First-principles data

With r2SCAN+rVV10, we obtain for Cd3SeS2 (Fdd2) (for T = 300 K) a lattice thermal conductivity (a) of 4.2 W/(m K), a lattice thermal conductivity (b) of 4.1 W/(m K) and a lattice thermal conductivity (c) of 4.4 W/(m K). Calculations on Sr4SnS5 (I4) (for T = 300 K) with r2SCAN+rVV10 yield a lattice thermal conductivity (a) of 2.2 W/(m K), a lattice thermal conductivity (b) of 2.2 W/(m K) and a lattice thermal conductivity (c) of 2.4 W/(m K). With r²SCAN, we obtain for RuGa3 (P42/mnm) (for T = 300 K) a lattice thermal conductivity (a) of 6.0 W/(m K), a lattice thermal conductivity (b) of 6.0 W/(m K) and a lattice thermal conductivity (c) of 5.5 W/(m K). As measured, it has a thermal conductivity of 7 W/(m K) (300 K, less the electrons' part, lattice part). With r2SCAN+U, we obtain for MnInCrO4 (Imma) (at 600 K) a lattice thermal conductivity (a) of 10 W/(m K), a lattice thermal conductivity (b) of 9.7 W/(m K) and a lattice thermal conductivity (c) of 9.2 W/(m K). Calculations on Ca5Se4S (Immm) (for T = 600 K) with r2SCAN+rVV10 yield a lattice thermal conductivity (a) of 5.8 W/(m K), a lattice thermal conductivity (b) of 6.0 W/(m K) and a lattice thermal conductivity (c) of 4.4 W/(m K). With r²SCAN, we obtain for Be5Te3Se2 (I-4m2) (at 300 K) a lattice thermal conductivity of 35 W/(m K), an isotopically pure lattice thermal conductivity of 48 W/(m K), a lattice thermal conductivity in 100 nm grains of 15 W/(m K), a lattice thermal diffusivity of 21 mm²/s, an isochoric heat capacity of 1.67 MJ/(m³ K) and a heat capacity weighted anharmonic linewidth percent of frequency of 0.37. Calculations on Zn3Al2Te6 (R3) (for T = 300 K) with r2SCAN+rVV10 yield a lattice thermal conductivity of 4.7 W/(m K), an isotopically pure lattice thermal conductivity of 4.8 W/(m K), a lattice thermal conductivity in 100 nm grains of 2.3 W/(m K), a lattice thermal diffusivity of 3.6 mm²/s, an isochoric heat capacity of 1.32 MJ/(m³ K) and a heat capacity weighted anharmonic linewidth percent of frequency of 1.3. Calculations on beta-cadmium oxalate (for T = 300 K) with r²SCAN yield a lattice thermal conductivity of 3.5 W/(m K), a lattice thermal conductivity in 100 nm grains of 2.7 W/(m K) and an isochoric heat capacity of 2.16 MJ/(m³ K). Calculations on Al2SnO4F2 (Pnma) (for T = 300 K) with r²SCAN yield a lattice thermal conductivity of 8.4 W/(m K), an isotopically pure lattice thermal conductivity of 8.6 W/(m K), a lattice thermal conductivity in 100 nm grains of 5.5 W/(m K), a lattice thermal diffusivity of 3.2 mm²/s, an isochoric heat capacity of 2.63 MJ/(m³ K) and a heat capacity weighted anharmonic linewidth percent of frequency of 1.2. With r²SCAN, we obtain for NiPd3S4 (P42/m) (at 300 K) a lattice thermal conductivity (a) of 24 W/(m K), a lattice thermal conductivity (b) of 24 W/(m K) and a lattice thermal conductivity (c) of 18 W/(m K). With r²SCAN, we obtain for OsSbS (P21/c) (for T = 600 K) a lattice thermal conductivity of 13 W/(m K), an isotopically pure lattice thermal conductivity of 13 W/(m K), a lattice thermal conductivity in 100 nm grains of 7.8 W/(m K), a lattice thermal diffusivity of 6.1 mm²/s, an isochoric heat capacity of 2.16 MJ/(m³ K) and a heat capacity weighted anharmonic linewidth percent of frequency of 0.71. Calculations on matlockite-type strontium fluorochloride (for T = 600 K) with r²SCAN yield a lattice thermal conductivity (a) of 1.9 W/(m K), a lattice thermal conductivity (b) of 1.9 W/(m K) and a lattice thermal conductivity (c) of 1.1 W/(m K). Calculations on Ir2Si (Pnma) (for T = 600 K) with r²SCAN (remark: metallic, and in good metals electrons carry most of the heat; by r2SCAN, their part is 16 W/(m K) at 300 K; the lattice part leaves out scattering by electrons, so may be too high) yield a lattice thermal conductivity (a) of 2.9 W/(m K), a lattice thermal conductivity (b) of 3.7 W/(m K) and a lattice thermal conductivity (c) of 2.0 W/(m K). With r²SCAN, we obtain for magnesium orthotellurate (R-3) (for T = 300 K) a lattice thermal conductivity of 8.4 W/(m K), an isotopically pure lattice thermal conductivity of 8.5 W/(m K), a lattice thermal conductivity in 100 nm grains of 5.6 W/(m K), a lattice thermal diffusivity of 3.1 mm²/s, an isochoric heat capacity of 2.73 MJ/(m³ K) and a heat capacity weighted anharmonic linewidth percent of frequency of 1.6. Calculations on TaOBr2Cl (C2/m) (for T = 300 K) with r2SCAN+rVV10 yield a lattice thermal conductivity (a) of 0.62 W/(m K), a lattice thermal conductivity (b) of 7.2 W/(m K) and a lattice thermal conductivity (c) of 0.55 W/(m K). Calculations on Ba4SnSb4 (P42/nmc) (for T = 600 K) with r2SCAN+rVV10 yield a lattice thermal conductivity of 0.62 W/(m K), an isotopically pure lattice thermal conductivity of 0.62 W/(m K), a lattice thermal conductivity in 100 nm grains of 0.51 W/(m K), a lattice thermal diffusivity of 0.62 mm²/s, an isochoric heat capacity of 1.00 MJ/(m³ K) and a heat capacity weighted anharmonic linewidth percent of frequency of 5.0. Calculations on Ga2Al2GeO8 (C2/m) (at 300 K) with r²SCAN yield a lattice thermal conductivity (a) of 14 W/(m K), a lattice thermal conductivity (b) of 35 W/(m K) and a lattice thermal conductivity (c) of 17 W/(m K). Calculations on NiFeGaO4 (Imma) (for T = 300 K) with r2SCAN+U yield a lattice thermal conductivity of 28 W/(m K), an isotopically pure lattice thermal conductivity of 28 W/(m K), a lattice thermal conductivity in 100 nm grains of 11 W/(m K), a lattice thermal diffusivity of 9.1 mm²/s, an isochoric heat capacity of 3.06 MJ/(m³ K) and a heat capacity weighted anharmonic linewidth percent of frequency of 1.2. With r2SCAN+rVV10, we obtain for Ag2CdP2S6 (C2/c) (for T = 300 K) a lattice thermal conductivity of 1.1 W/(m K), an isotopically pure lattice thermal conductivity of 1.1 W/(m K), a lattice thermal conductivity in 100 nm grains of 0.78 W/(m K), a lattice thermal diffusivity of 0.67 mm²/s, an isochoric heat capacity of 1.69 MJ/(m³ K) and a heat capacity weighted anharmonic linewidth percent of frequency of 6.5. Calculations on La3Ga5HfO14 (P321) (at 300 K) with r²SCAN yield a lattice thermal conductivity of 1.4 W/(m K), an isotopically pure lattice thermal conductivity of 1.4 W/(m K), a lattice thermal conductivity in 100 nm grains of 1.3 W/(m K), a lattice thermal diffusivity of 0.58 mm²/s, an isochoric heat capacity of 2.40 MJ/(m³ K) and a heat capacity weighted anharmonic linewidth percent of frequency of 3.6. Calculations on thorium nitride iodide (P4/nmm) (for T = 300 K) with r2SCAN+rVV10 yield a lattice thermal conductivity (a) of 13 W/(m K), a lattice thermal conductivity (b) of 13 W/(m K) and a lattice thermal conductivity (c) of 1.1 W/(m K). With r²SCAN, we obtain for Si2BAs (I-42d) (for T = 300 K) a lattice thermal conductivity of 89 W/(m K), an isotopically pure lattice thermal conductivity of 91 W/(m K), a lattice thermal conductivity in 100 nm grains of 22 W/(m K), a lattice thermal diffusivity of 47 mm²/s, an isochoric heat capacity of 1.90 MJ/(m³ K) and a heat capacity weighted anharmonic linewidth percent of frequency of 0.19. Calculations on alpha-cobalt orthosilicate (for T = 300 K) with r2SCAN+U yield a lattice thermal conductivity (a) of 3.7 W/(m K), a lattice thermal conductivity (b) of 6.7 W/(m K) and a lattice thermal conductivity (c) of 7.5 W/(m K). With r²SCAN, we obtain for Mg2ZnF6 (Pnnm) (at 300 K) a lattice thermal conductivity (a) of 4.8 W/(m K), a lattice thermal conductivity (b) of 8.2 W/(m K) and a lattice thermal conductivity (c) of 7.4 W/(m K). Calculations on CsAuPSeS2 (C2/m) (for T = 600 K) with r2SCAN+rVV10 yield a lattice thermal conductivity of 0.62 W/(m K), an isotopically pure lattice thermal conductivity of 0.62 W/(m K), a lattice thermal conductivity in 100 nm grains of 0.54 W/(m K), a lattice thermal diffusivity of 0.43 mm²/s, an isochoric heat capacity of 1.44 MJ/(m³ K) and a heat capacity weighted anharmonic linewidth percent of frequency of 5.4. Calculations on LaBiO3 (Pnma) (for T = 600 K) with r²SCAN yield a lattice thermal conductivity (a) of 1.8 W/(m K), a lattice thermal conductivity (b) of 2.0 W/(m K) and a lattice thermal conductivity (c) of 1.9 W/(m K). With r²SCAN, we obtain for InGeIrO6 (P-31c) (for T = 300 K) a lattice thermal conductivity of 13 W/(m K), an isotopically pure lattice thermal conductivity of 13 W/(m K), a lattice thermal conductivity in 100 nm grains of 7.1 W/(m K), a lattice thermal diffusivity of 4.6 mm²/s, an isochoric heat capacity of 2.74 MJ/(m³ K) and a heat capacity weighted anharmonic linewidth percent of frequency of 1.2. With r2SCAN+rVV10, we obtain for Rb2Al2Sb3 (C2/m) (for T = 300 K) (remark: metallic, and in good metals electrons carry most of the heat; the lattice part leaves out scattering by electrons, so may be too high) a lattice thermal conductivity of 0.67 W/(m K), an isotopically pure lattice thermal conductivity of 0.67 W/(m K), a lattice thermal conductivity in 100 nm grains of 0.57 W/(m K), a lattice thermal diffusivity of 0.57 mm²/s, an isochoric heat capacity of 1.17 MJ/(m³ K) and a heat capacity weighted anharmonic linewidth percent of frequency of 4.0. Calculations on ZnF3 (R-3c) (for T = 300 K) with r²SCAN (remark: metallic, and in good metals electrons carry most of the heat; the lattice part leaves out scattering by electrons, so may be too high) yield a lattice thermal conductivity (a) of 4.5 W/(m K), a lattice thermal conductivity (b) of 4.5 W/(m K) and a lattice thermal conductivity (c) of 7.2 W/(m K).